Simulation summary

Crystal  Symmetry  System  Theory  Remark  Sommerfeld constant [mJ/(mol K²)]  experiment
CoPtAg₂Al₄  P4mm  -  PBEsol+DMFT  -  12.288  -
Nb₂Pt  I4/mcm  -  PBEsol+DMFT  -  7.530  -
Cu3Au-type NbIr₃  -  -  PBEsol+DMFT  -  3.456  -
TaNiP  P6̄m2  using the HfNiP cell parameters  PBEsol+DMFT  -  1.050  -
HfZrTi₂Se₂Te₆  Pm  -  PBEsol+DMFT  -  9.60  -
PdNiP  P6̄2m  -  PBEsol+DMFT  -  4.974  -
LaVN₂  P3₁21  -  PBEsol+DMFT  -  5.736  -
RuIrCo  P3m1  under 8 GPa  PBEsol+DMFT  -  17.709  -
YNiAuZn  R3m  -  PBEsol+DMFT  -  5.900  -
HfCoAl₅  P4/mmm  -  PBEsol+DMFT  -  6.146  -
Mo3Ti2S5Se5  Cm  -  PBEsol+DMFT  -  12.00  -
IrCoPtAl  P4mm  (110) surface, 3.9 Å thick film  PBEsol+DMFT  -  140.28  -
BaNi₂Ga₂  C2/m  -  PBEsol+DMFT  -  8.255  -
Nb₂S  P4/nmm  +3% axial strain in the [110] direction  PBEsol+DMFT  -  5.811  -
Hf₄NbWN₆  Amm2  -  PBEsol+DMFT  -  9.22  -
A15 V₃Ge  Pm3̄n  -  PBEsol+DMFT  -  24.120  Sommerfeld coefficient 32.32 mJ/(mol K²) (by relaxation calorimetry, on a polycrystal)
Ni₅SnAs₂  Immm  (001) surface, 5.6 Å thick film  PBEsol+DMFT  -  32.680  -
V₂MoSe₄Te₂  P6̄m2  -  PBEsol+DMFT  -  35.775  -
CoRh₇  Fm3̄m  -  PBEsol+DMFT  not the ground state  46.336  -
PtCo₂Al  I4̄m2  -  PBEsol+DMFT  -  40.36  -
TiPdSi  P6̄m2  -  PBEsol+DMFT  -  4.584  -
Hf3Ti2N5  I4/mmm  -  PBEsol+DMFT  -  10.58  -
Ni₇Si  Fm3̄m  +2.4% axial strain in the [111] direction  PBEsol+DMFT  -  67.448  -
LaCuO₃  R3̄c  biaxial ε∥ = -0.5%, (0001) plane  PBEsol+DMFT  -  3.655  -